{"formula": "BN", "sg": "Fmm2", "xc": "DFT-HSE06", "computed lowest direct bandgap [eV]": 5.88, "measured": "BN (hexagonal (h-BN), P63/mmc): smallest direct gap = 6.4 eV (film, 300 K, photocurrent spectroscopy)"}